Task: estimate the r2SCAN result for PrRh4B4 (space group P42/nmc).
Answer: PDOS(EF) of praseodymium 5d orbitals per eV per atom of Pr 0.55, PDOS(EF) of rhodium 4d orbitals per eV per atom of Rh 0.60 and PDOS(EF) of boron 2p orbitals per eV per atom of B 0.31

Task: estimate the r2SCAN result for CdH2Se2O8 (space group P21/c).
Answer: hole effective mass at 10° from the a axis 5.0 m0, hole effective mass along [010] 14 m0 and hole effective mass at 10° from the normal to the ab plane 17 m0

Task: estimate the r2SCAN result for CoLuSi (space group Pnma).
Answer: density of states at the Fermi level 0.58 per eV per atom

Q: What does r2SCAN give for Rh5FeTi4 (space group P4/mmm)?
A: The n(Ti 3d) per atom summed over filled states is 2.7, the centre of gravity of the occupied Ti 3d states with respect to the Fermi energy is -2.85 eV, the n(Fe 3d) per atom summed over filled states is 6.5, the centre of gravity of the occupied Fe 3d states with respect to the Fermi energy is -3.44 eV, the n(Rh 4d) per atom summed over filled states is 8.3 and the centre of gravity of the occupied Rh 4d states with respect to the Fermi energy is -3.47 eV.

Task: estimate the r2SCAN result for AlGa5Ca6 (space group Cmmm).
Answer: ⟨V_Bader⟩(Ca) 14.8 Å³, ⟨V_Bader⟩(Ga) 34.0 Å³ and ⟨V_Bader⟩(Al) 34.2 Å³

Task: estimate the r²SCAN+D3(BJ) result for lithium niobate-type ZnGeO3 (shear strain of +3.6% between the [1-100] and [11-20] directions).
Answer: mean high-frequency relative permittivity 4.297 and mean long-wavelength refractive index 2.073

Task: estimate the HSE06 result for VInRb2Br6 (space group I4/m).
Answer: maximum absolute site-projected moment within V spheres 2.54 Bohr magnetons and maximum absolute site-projected moment within In spheres 0.30 Bohr magnetons

Task: estimate the r2SCAN result for Ba3Al2Sn2 (space group Immm).
Answer: reflectance at 450 nm 46 %, reflectance at 550 nm 43 %, reflectance at 633 nm 41 % and reflectance at 650 nm 42 %

Task: estimate the r2SCAN result for AlCo3Sc3 (space group Cmcm).
Answer: ΔHf -0.30 eV/atom

Q: What does r²SCAN+rVV10 give for Ga5Li(21-31) (space group P6/mmm)?
A: The surface energy is 0.20 J m⁻².

Task: estimate the HSE06 result for Al3P2As (space group C2/m).
Answer: calculated bandgap energy 1.05 eV

Task: estimate the HSE06 result for InGeTe3 (space group P-31m).
Answer: calculated single-layer band gap 1.62 eV

Q: What does r²SCAN+rVV10 with HSE06 band edges give for V_Se in Ba6Te3SeS2 (space group C2/m) (at the chemical potential limit most favorable to the defect) (remark: further charges may be stable)?
A: The defect formation energy ΔHD,q (q = +2, EF = EV) is -2.96 eV, the defect formation energy ΔHD,q (q = +1, EF = EV) is -1.91 eV and the defect formation energy ΔHD,q (q = 0, EF = EV) is 0.34 eV.

Task: estimate the r2SCAN result for K2Be(C2O4)2 (space group Pnma).
Answer: calculated min. direct gap 3.95 eV

Task: estimate the r2SCAN result for In3Zr (space group I4/mmm).
Answer: Drude plasma frequency in the a direction 4.6 eV and ωp (E ∥ c) 4.2 eV

Task: estimate the r2SCAN result for URb2Te3O12 (space group R-3m).
Answer: largest sphere-integrated spin magnetic moment 0.94 Bohr magnetons

Q: What does r2SCAN give for HfGa2F6 (space group P42/mnm)?
A: The n(Ga 4s) per atom summed over filled states is 1.8, the normalized first moment of the occupied Ga 4s projected density of states about the VBM is -1.58 eV, the n(Ga 4p) per atom summed over filled states is 0.4, the normalized first moment of the occupied Ga 4p projected density of states about the VBM is -3.70 eV, the n(Hf 5d) per atom summed over filled states is 1.5 and the normalized first moment of the occupied Hf 5d projected density of states about the VBM is -5.17 eV.

Task: estimate the r²SCAN+SOC result for holes in alpha-Sb2Te3 (remark: The undoped crystal's own electrons and holes change the coefficient by 10 μV/K or more up to 10¹⁸ per cm³ at 300 K, up to 10¹⁹ at 600 K and up to 10²⁰ at 900 K, and the second set's often at heavier doping and lower temperature too. Those values hang on the gap, and on giving electrons and holes the same relaxation time. r2SCAN usually makes a gap too narrow. HSE06 gives these bands a gap of 0.04 eV).
Answer: Seebeck coefficient at 600 K and a carrier concentration of 1e+18 cm⁻³ 70 μV K⁻¹, Seebeck coefficient at 600 K and a carrier concentration of 1e+19 cm⁻³ 195 μV K⁻¹, Seebeck coefficient at 600 K and a carrier concentration of 1e+20 cm⁻³ 181 μV K⁻¹ and Seebeck coefficient at 600 K and a carrier concentration of 1e+21 cm⁻³ 59 μV K⁻¹

Task: estimate the LDA result for KHCl2 (space group I4/mcm).
Answer: GH 11.72 GPa, Young's modulus (Voigt–Reuss–Hill average) 30.22 GPa, isotropic Poisson ratio (VRH) 0.289, longitudinal sound velocity vl (polycrystalline) 4.245 km s⁻¹ and vt (polycrystal) 2.311 km s⁻¹

Task: estimate the r²SCAN+rVV10 result for the TiSi2(001) (Fddd)/trigonal PtS2(0001) interface (remark: this method failed a lab check: work of separation).
Answer: work of separation W_sep 1.14 J m⁻²

Q: What does AM05 give for antifluorite Li2O (+2.4% (110) biaxial strain)?
A: The average volume per atom is 8.5 Å³/atom.
In experiments on unstrained Li2O (Fm-3m), the volume is 8.23 Å³/atom (diffraction).

Task: estimate the r2SCAN result for InCo4Y4 (space group C2/m).
Answer: PDOS(EF) of yttrium 4d orbitals per eV per atom of Y 0.47, PDOS(EF) of cobalt 3d orbitals per eV per atom of Co 0.50, PDOS(EF) of indium 5s orbitals per eV per atom of In 0.018 and PDOS(EF) of indium 5p orbitals per eV per atom of In 0.48

Q: What does r2SCAN give for GaZn2Y (space group P63/mmc)?
A: The avg. Bader charge (Y) is 1.60 e, the avg. Bader charge (Zn) is -0.50 e and the avg. Bader charge (Ga) is -0.60 e.

Q: What does HSE06 give for Fe2SrO4 (space group P21) (temperature: 300) (remark: without scattering by spins)?
A: The HSE06 lattice thermal conductivity along the most conductive direction at 300 K is 1.87 W/m·K, the HSE06-BTE average κ_lat at 300 K with no isotope scattering is 1.64 W/m·K, the BTE-calculated a-axis lattice thermal conductivity κL at T = 300 K at the HSE06 level is 1.72 W/m·K, the κL along b at 300 K (BTE, HSE06) is 1.42 W/m·K and the lattice thermal conductivity along the c axis at 300 K (BTE, HSE06) is 1.75 W/m·K.

Q: What does r2SCAN give for CaCrMnC2 (space group I-4m2)?
A: The 11 component of the elastic stiffness tensor in Voigt notation is 255 GPa, the 12 component of the elastic stiffness tensor in Voigt notation is 65.4 GPa, the 13 component of the elastic stiffness tensor in Voigt notation is 42.7 GPa, the 33 component of the elastic stiffness tensor in Voigt notation is 165 GPa, the 44 component of the elastic stiffness tensor in Voigt notation is 14.8 GPa and the 66 component of the elastic stiffness tensor in Voigt notation is 137 GPa.

Q: What does r2SCAN give for Os2BaO6 (space group P-31m)?
A: The magnitude of the spin contribution to the osmium magnetic moment in the presence of SOC is 1.10 Bohr magnetons.

Q: What does r²SCAN+rVV10 give for AmS3 (space group P21/m)?
A: The dNN(S–S) is 2.01 Å and the shortest Am–S distance is 2.75 Å.

Task: estimate the r²SCAN+SOC result for electrons in Ga2Ru (space group Fddd) (remark: The undoped crystal's own electrons and holes change the coefficient by 10 μV/K or more up to 10¹⁸ per cm³ at 300 K, up to 10²⁰ at 600 K and up to 10²⁰ at 900 K, and the second set's often at heavier doping and lower temperature too. Those values, of which some even have their sign reversed, hang on the gap, and on giving electrons and holes the same relaxation time. HSE06 gives these bands a gap of 0.59 eV).
Answer: (PF/τ)_max (300 K) 17 ×10¹⁰ W/(m K² s), (PF/τ)_max (600 K) 52 ×10¹⁰ W/(m K² s) and (PF/τ)_max (900 K) 86 ×10¹⁰ W/(m K² s)

Task: estimate the LDA result for ZnCuY (space group C2/m).
Answer: density of states within about 0.2 eV of the Fermi energy 0.686 states/eV per atom

Task: estimate the r2SCAN result for the (Al_Zr–Al_Zr) defect complex in ordered Hf0.5Zr0.5O2 (space group Pc) (ordered alloy structure) (remark: the host may rearrange around Al_Zr–Al_Zr(0)).
Answer: Eb (positive means attraction) for (Al_Zr–Al_Zr)^{0} formed from Al_Zr^{0} + Al_Zr^{0} 1.00 eV

Task: estimate the r²SCAN with HSE06 band edges result for Ge_Al in AlTlGeS3 (space group P21/m) (at the chemical potential limit most favorable to the defect) (remark: further charges may be stable).
Answer: defect formation energy E^f for a mid-gap Fermi level 0.29 eV

Q: What does r2SCAN give for LaCO3F (space group P-62m)?
A: The dν/dP of the highest-wavenumber mode is 4.9 cm-1/GPa, the mode Grüneisen parameter of the highest-frequency phonon is 0.38, the smallest Gruneisen parameter of phonon modes at 50 cm-1 and above is -2.5 and the bulk modulus B is 112 GPa.
Experimentally, LaCO3F (hexagonal bastnäsite, P-62c) has a bulk modulus of 105 GPa (single crystal, 300 K, single-crystal XRD in diamond anvil cell).